{"compound": "cubic ruthenium diselenide", "space_group": "Pa-3, No. 205", "method": "HSE06", "theoretical minimum vertical gap between the valence and conduction bands [eV]": 1.38}
{"compound": "tetragonal Rh2CoGe", "space_group": "I4/mmm, No. 139", "system": "u: 3.5, double counting: fixed, kelvin: 600", "method": "PBEsol+DMFT at 600 K with U = 3.5 eV and a fixed double counting", "magnetic-ion share of the DMFT DOS at the gap edge where that share is smaller (0 if gapless or if a wide band sets the gap) [%]": 0.0}
{"compound": "rhombohedral ZnCoO2", "space_group": "R-3m, No. 166", "observed": "ZnCoO2 (alloy, Fm-3m): linear thermal expansion coefficient 14.9 10⁻⁶/K (300 to 900 K, synchrotron powder XRD)", "method": "a learned potential, quasi-harmonic to first order, on a structure that the potential relaxed and DFT didn't", "mean linear thermal expansivity at 300 K calculated with a machine-learned force field (MLFF) [10⁻⁶/K]": 11.6, "average coefficient of linear thermal expansion between 300 and 1000 K from a machine-learned interatomic potential [10⁻⁶/K]": 13.0, "Grüneisen γ (300 K, ML potential)": 1.84, "αV KT (300 K, ML potential) [MPa/K]": 6.64, "linear thermal expansion coefficient along the a axis at 300 K from a machine-learning potential [10⁻⁶/K]": 11.9, "coefficient of thermal expansion in the b direction at 300 K calculated with a machine learning interatomic potential [10⁻⁶/K]": 11.9}
{"compound": "orthorhombic VOsB4", "space_group": "Pmma, No. 51", "method": "PBE", "net magnetization [μ_B/atom]": 0.0}
{"compound": "La2OsRhGe2", "space_group": "P-4m2", "system": "(001) surface", "method": "r2SCAN", "vacuum work function [eV]": 2.0}
{"compound": "rhombohedral YZn2SbO6", "space_group": "R3, No. 146", "method": "HSE06", "E_f [eV/atom]": -2.0}
{"compound": "hexagonal Ti2TlCBi2", "space_group": "P63/mmc, No. 194", "method": "r2SCAN", "net magnetization [μ_B/atom]": 0.0}
{"compound": "trigonal Cs5K4As3", "space_group": "P-3m1, No. 164", "method": "r²SCAN+rVV10", "bulk modulus B [GPa]": 17}
{"compound": "Cs2PbO3", "space_group": "Cmcm", "method": "HSE06", "theoretical minimum vertical gap between the valence and conduction bands [eV]": 2.97}
{"compound": "ThRu3Si2", "space_group": "P6/mmm", "system": "(20-21) surface", "method": "r²SCAN+rVV10", "surface energy per unit area [J/m2]": 2.2}
{"compound": "RbLiLa2S4", "space_group": "R-3m", "method": "r²SCAN+rVV10", "E_f [eV/atom]": -2.1}
{"compound": "Cs3Fe2Cl9", "space_group": "P63/mmc", "observed": "volume 28.79 Å³/atom (diffraction)", "method": "r²SCAN+rVV10", "V/N [Å³ per atom]": 28}
{"compound": "orthorhombic Th2Ni3", "space_group": "Cmcm, No. 63", "system": "(010) surface, no spin", "method": "PBE", "surface energy per unit area [J/m2]": 0.9}
{"compound": "tetragonal Na2CuAuH6", "space_group": "I4/mmm, No. 139", "method": "HSE06", "theoretical VBM–CBM gap [eV]": 0.2}
{"compound": "monoclinic Ga5AlN6", "space_group": "Cm, No. 8", "method": "HSE06@PBE", "theoretical VBM–CBM gap [eV]": 3.3}
{"compound": "trigonal Ge3Te2Se", "space_group": "P3m1, No. 156", "method": "r²SCAN+D4, averaged at 300 K", "avg. mh* [m0]": 0.63}
{"compound": "hexagonal ZrC2", "space_group": "P6/mmm, No. 191", "method": "LDA", "DOS within ~0.2 eV of EF [states/eV per atom]": 0.277, "mean carrier speed at the Fermi energy [10⁵ m/s]": 8.935}
{"compound": "trigonal NdCdOBr3", "space_group": "P-3m1, No. 164", "method": "r²SCAN+rVV10", "V/N [Å³ per atom]": 26}
{"compound": "AuIn2", "space_group": "Fm-3m", "method": "PET-OMAD-S (machine-learned potential)", "remark": "without LO-TO splitting", "highest Γ-point phonon frequency [1/cm]": 116}
{"compound": "NaCuO2", "space_group": "Cmcm", "method": "r2SCAN", "net magnetization [μ_B/atom]": 0.0}
{"compound": "orthorhombic bismuth oxyfluoride", "space_group": "Pbcm, No. 57", "observed": "BiOF (E0_1 type, P4/nmm): density 9.1 g/cm³", "method": "r2SCAN", "volumetric mass density [g/cm^3]": 9.16, "E_coh [eV/atom]": 3.95}
{"compound": "rhombohedral Mg2Pd5CdBi2", "space_group": "R3m, No. 160", "method": "a learned potential, Reuss's bound at 300 K, on a structure that the potential relaxed and DFT didn't", "MLIP-predicted bulk modulus (Reuss average) at 300 K [GPa]": 104.7}
{"compound": "monoclinic NaNiFeO4", "space_group": "P2/m, No. 10", "method": "r2SCAN", "remark": "the magnetic order is undecided", "net magnetization [μ_B/atom]": 0.4}
{"compound": "monoclinic Y2(C2O4)3", "space_group": "C2/m, No. 12", "method": "HSE06", "V/N [Å³ per atom]": 18}